Simulation summary

CsKScBiSe4 [#10]; PET-OMAD-S (machine-learned potential) (remark: without LO-TO splitting); top optical phonon: 232 cm⁻¹
Sr4GeS5 [#79], pressure: 1 GPa; PET-OMat-S (machine-learned potential) (remark: without LO-TO splitting); top optical phonon: 254 cm⁻¹
Sc3O4F [#63]; r2SCAN (remark: without LO-TO splitting); top optical phonon: 738 cm⁻¹
GaP (gallium(III) phosphide); MS2 (remark: without LO-TO splitting); top optical phonon: 366 cm⁻¹ [expt.: highest zone-centre phonon 367 cm⁻¹ (zinc blende, Raman spectroscopy)]
Gd6IrO12 [R-3]; r2SCAN (remark: without LO-TO splitting); top optical phonon: 696 cm⁻¹
Ta2PtPd [Cmmm], +0.5% biaxial strain in the (001) plane; PET-OMat-S (machine-learned potential) (remark: without LO-TO splitting); top optical phonon: 189 cm⁻¹
lanthanum ruthenium gallium boride (LaRu2Ga2B) [#123]; SevenNet-l3i5 (machine-learned potential) (remark: without LO-TO splitting); top optical phonon: 396 cm⁻¹
perovskite BaZrS3 [Pnma]; r2SCAN+rVV10 (remark: without LO-TO splitting); top optical phonon: 428 cm⁻¹
silver cadmium indium sulfide (AgCd2InS4) [#121], pressure: 1.5 GPa; LDA (remark: without LO-TO splitting); top optical phonon: 327 cm⁻¹
La6InPb3 [Pmm2]; PBEsol (remark: without LO-TO splitting); top optical phonon: 134 cm⁻¹
ordered Sc2P0.5As0.5Bi [#10], pressure: 0.5 GPa; r2SCAN (remark: without LO-TO splitting); top optical phonon: 283 cm⁻¹
ordered Hf0.5Zr0.5RuSn [#115]; PET-OMAD-S (machine-learned potential) (remark: without LO-TO splitting); top optical phonon: 183 cm⁻¹
SrV2SiO8 [#147]; r2SCAN (remark: has imaginary modes; without LO-TO splitting); top optical phonon: 1020 cm⁻¹
S phase (MgCuAl2); r2SCAN (remark: without LO-TO splitting); top optical phonon: 331 cm⁻¹
LaInSi2 [P-3m1]; HSE06 (remark: without LO-TO splitting); top optical phonon: 314 cm⁻¹
rubidium magnesium silver telluride (RbMgAgTe2) [#119], uniaxial strain ε = +0.5% along [001]; r2SCAN (remark: without LO-TO splitting); top optical phonon: 251 cm⁻¹
titanium copper phosphide (Ti6CuP2) [#189]; PET-MAD-S 1.6 (machine-learned potential) (remark: without LO-TO splitting); top optical phonon: 369 cm⁻¹
barium gallium oxide (Ba2Ga2O5) [#12]; PET-OMAD-S (machine-learned potential) (remark: without LO-TO splitting); top optical phonon: 624 cm⁻¹
ordered Hf0.5Zr0.5SeTe [#12]; HSE06+D3(BJ) (remark: without LO-TO splitting); top optical phonon: 243 cm⁻¹
Mo-Ru compound MoRu [#59]; PBEsol (remark: without LO-TO splitting); top optical phonon: 234 cm⁻¹
Ti-Mg compound Ti2Mg [#139]; PBEsol (remark: without LO-TO splitting); top optical phonon: 286 cm⁻¹
scandium ruthenium carbide (ScRu3C) [#221]; r2SCAN (remark: without LO-TO splitting); top optical phonon: 518 cm⁻¹
Sr2MnAsO6 [#87]; r2SCAN+U (remark: without LO-TO splitting); top optical phonon: 757 cm⁻¹
Pt-Ag-Cu compound Pt3Ag2Cu [#164], uniaxial strain ε = -2% along [11-20]; EAM (force field) (remark: without LO-TO splitting); top optical phonon: 234 cm⁻¹